Calculated properties

With Boltzmann equation in r2SCAN, we obtain for orthorhombic Gd2BaS4 (space group Pnma) an off-diagonal share of the lattice thermal conductivity at 300 K from r2SCAN Boltzmann transport of 6.02 % and a mean fractional phonon linewidth at T = 300 K from r²SCAN Boltzmann transport calculations of 1.90 %.

Calculations on orthorhombic ZnAs (space group Pbca) with Boltzmann equation in r2SCAN yield an off-diagonal share of the lattice thermal conductivity at 300 K from r2SCAN Boltzmann transport of 6.18 %, a lattice thermal conductivity anisotropy ratio κ_max/κ_min at 300 K (BTE, r2SCAN) of 1.24, a r2SCAN BTE phonon thermal conductivity κ_ph in the direction of poorest heat conduction at 300 K of 2.88 W/(m·K), a mean fractional phonon linewidth at T = 300 K from r²SCAN Boltzmann transport calculations of 3.95 % and a lattice thermal conductivity (κ_xx + κ_yy + κ_zz)/3 at 300 K in r2SCAN of 3.3 W/(m·K). In the lab, it shows a thermal conductivity of 2 W/(m K) (295 K, total conductivity measured at 2-400 K).

With Boltzmann equation in r2SCAN, we obtain for orthorhombic RuMgGdB6 (space group Pmma) an off-diagonal share of the lattice thermal conductivity at 300 K from r2SCAN Boltzmann transport of 1.34 % and a mean fractional phonon linewidth at T = 300 K from r²SCAN Boltzmann transport calculations of 0.45 %.

With Boltzmann equation in r2SCAN, we obtain for tetragonal Ta2FeO6 (space group P4_2/mnm) an off-diagonal share of the lattice thermal conductivity at 300 K from r2SCAN Boltzmann transport of 10.82 % and a mean fractional phonon linewidth at T = 300 K from r²SCAN Boltzmann transport calculations of 3.24 %.

Calculations on monoclinic Zn2Hg2TeS3 (space group C2) with Boltzmann equation in r2SCAN+rVV10 yield an off-diagonal share of the lattice thermal conductivity at 300 K from r2SCAN Boltzmann transport of 12.76 %, a lattice thermal conductivity anisotropy ratio κ_max/κ_min at 300 K (BTE, r2SCAN) of 1.11, a r2SCAN BTE phonon thermal conductivity κ_ph in the direction of poorest heat conduction at 300 K of 0.70 W/(m·K), a mean fractional phonon linewidth at T = 300 K from r²SCAN Boltzmann transport calculations of 4.48 % and a mean κ_lat at T = 300 K obtained by solving the phonon Boltzmann equation with r2SCAN force constants of 0.75 W/(m·K).

With Boltzmann equation in r2SCAN, we obtain for tetragonal Be2GeSiP4 (space group I-4) an off-diagonal share of the lattice thermal conductivity at 300 K from r2SCAN Boltzmann transport of 0.10 %, a lattice thermal conductivity anisotropy ratio κ_max/κ_min at 300 K (BTE, r2SCAN) of 1.07, a r2SCAN BTE phonon thermal conductivity κ_ph in the direction of poorest heat conduction at 300 K of 72.40 W/(m·K), a mean fractional phonon linewidth at T = 300 K from r²SCAN Boltzmann transport calculations of 0.25 % and a mean κ_lat at T = 300 K obtained by solving the phonon Boltzmann equation with r2SCAN force constants of 75.93 W/(m·K).

Calculations on WSeS (space group P-3m1) with Boltzmann equation in r2SCAN+D4 yield an off-diagonal share of the lattice thermal conductivity at 300 K from r2SCAN Boltzmann transport of 0.00 %, a mean κ_lat at T = 300 K obtained by solving the phonon Boltzmann equation with r2SCAN force constants of 55.06 W/(m·K), a mean phonon Γ/ω (r2SCAN+vdW, 300 K) of 0.2 %, a smallest principal value of the lattice thermal conductivity tensor at 300 K from r²SCAN with van der Waals interactions of 1.86 W/(m·K) and a lattice thermal conductivity anisotropy ratio κ_max/κ_min at 300 K (BTE, r2SCAN) of 43.88.

With Boltzmann equation in r2SCAN+rVV10, we obtain for monoclinic AsS2 (space group P2_1) an off-diagonal share of the lattice thermal conductivity at 300 K from r2SCAN Boltzmann transport of 5.83 %, a lattice thermal conductivity anisotropy ratio κ_max/κ_min at 300 K (BTE, r2SCAN) of 1.96, a r2SCAN BTE phonon thermal conductivity κ_ph in the direction of poorest heat conduction at 300 K of 1.21 W/(m·K), a mean fractional phonon linewidth at T = 300 K from r²SCAN Boltzmann transport calculations of 1.60 % and a r²SCAN+rVV10 κ_l,avg at T = 300 K of 1.7 W/(m·K).

Calculations on orthorhombic SnK2O3 (space group Pnma) with Boltzmann equation in r2SCAN+rVV10 yield an off-diagonal share of the lattice thermal conductivity at 300 K from r2SCAN Boltzmann transport of 23.30 %, a lattice thermal conductivity anisotropy ratio κ_max/κ_min at 300 K (BTE, r2SCAN) of 2.32, a r2SCAN BTE phonon thermal conductivity κ_ph in the direction of poorest heat conduction at 300 K of 1.07 W/(m·K), a mean fractional phonon linewidth at T = 300 K from r²SCAN Boltzmann transport calculations of 5.11 % and a mean κ_lat at T = 300 K obtained by solving the phonon Boltzmann equation with r2SCAN force constants of 1.65 W/(m·K).